{"compound": "rutile NbO2", "space_group": "P42/mnm", "method": "DFT-HSE06", "density of states within about 0.2 eV of the Fermi level [states/eV per atom]": 0.281}
{"compound": "Ga2Li2Y", "space_group": "I4/mmm, No. 139", "method": "DFT-r2SCAN", "density of states within about 0.2 eV of the Fermi level [states/eV per atom]": 0.403}
{"compound": "SnMn3", "space_group": "Fm-3m, No. 225", "method": "r2SCAN+rVV10", "remark": "not the ground state", "density of states within about 0.2 eV of the Fermi level [states/eV per atom]": 0.776, "mean Fermi velocity [10⁵ m/s]": 3.877, "spin polarisation near the Fermi level [%]": -53.92, "largest spin moment on one atom [μB]": 3.924, "experiment": "SnMn3 (P63/mmc): ordered moment = 2.54 μB (single crystal, for Mn, single-crystal neutron diffraction at 300 K)"}
{"compound": "Pd3Co", "space_group": "Cmmm, No. 65", "method": "MS0", "remark": "doubtful: the cell isn't fully relaxed", "density of states within about 0.2 eV of the Fermi level [states/eV per atom]": 1.166, "mean Fermi velocity [10⁵ m/s]": 2.795, "spin polarisation near the Fermi level [%]": -69.96, "largest spin moment on one atom [μB]": 2.282, "experiment": "Pd3Co (phase not stated): ordered moment = 2 μB (for Co, neutron diffraction)"}
{"compound": "Pd2Nb3", "space_group": "I4/mmm, No. 139", "system": "biaxial ε_∥ = -1.5%, (001) plane", "method": "DFT-HSE06", "density of states within about 0.2 eV of the Fermi level [states/eV per atom]": 0.577, "energy relative to the unstrained cell [meV/atom]": 8.470, "mean in-plane stress, positive in tension [GPa]": -5.849}
{"compound": "AuIrBa2", "space_group": "R3m, No. 160", "method": "TM", "density of states within about 0.2 eV of the Fermi level [states/eV per atom]": 0.732, "mean Fermi velocity [10⁵ m/s]": 2.128}
{"compound": "MoNb", "space_group": "R-3m, No. 166", "method": "DFT (LDA)", "density of states within about 0.2 eV of the Fermi level [states/eV per atom]": 0.832, "mean Fermi velocity [10⁵ m/s]": 6.210, "energy relative to the Imm2 structure [meV/atom]": 371.0}
{"compound": "AgRu4MoNb2", "space_group": "P4/mmm, No. 123", "system": "-3% equibiaxial strain in (001), other strain components zero", "method": "LDA (VWN)", "density of states within about 0.2 eV of the Fermi level [states/eV per atom]": 0.759}
{"compound": "RbF2", "space_group": "I4/mmm, No. 139", "system": "uniaxially strained by +1% along [100]", "method": "DFT-HSE06", "density of states within about 0.2 eV of the Fermi level [states/eV per atom]": 1.254, "mean Fermi velocity [10⁵ m/s]": 1.398}
{"compound": "PdAg3", "space_group": "I4/mmm", "method": "HISS", "density of states within about 0.2 eV of the Fermi level [states/eV per atom]": 0.210}
{"compound": "ZnBaGe3", "space_group": "I4mm, No. 107", "system": "(100) surface plane, 7.1 Å thick film", "method": "BLYP", "remark": "doubtful", "density of states within about 0.2 eV of the Fermi level [states/eV per atom]": 0.324}
{"compound": "InSc2CSn", "space_group": "P4/mmm, No. 123", "system": "in the AgSc2CSn lattice", "method": "DFT-r2SCAN", "density of states within about 0.2 eV of the Fermi level [states/eV per atom]": 0.359}
{"compound": "CsCl-type InRh", "system": "uniaxially strained by +1% along [111]", "method": "DFT-PBEsol", "density of states within about 0.2 eV of the Fermi level [states/eV per atom]": 0.611, "mean Fermi velocity [10⁵ m/s]": 3.803, "energy relative to the unstrained cell [meV/atom]": 1.066, "uniaxial stress, positive in tension [GPa]": 2.124}
{"compound": "ZnYSi", "space_group": "I41md, No. 109", "method": "r2SCAN+D3(BJ)-ATM+SOC", "density of states within about 0.2 eV of the Fermi level [states/eV per atom]": 0.380}
{"compound": "Ta2SiSeTe", "space_group": "P3m1, No. 156", "system": "uniaxially strained by -2% along [1-100]", "method": "OFR2", "density of states within about 0.2 eV of the Fermi level [states/eV per atom]": 0.267}
{"compound": "AlZn5Cu6", "space_group": "Cmmm, No. 65", "system": "(010) surface plane, 6.3 Å thick film", "method": "HSE12s", "remark": "doubtful", "density of states within about 0.2 eV of the Fermi level [states/eV per atom]": 0.440}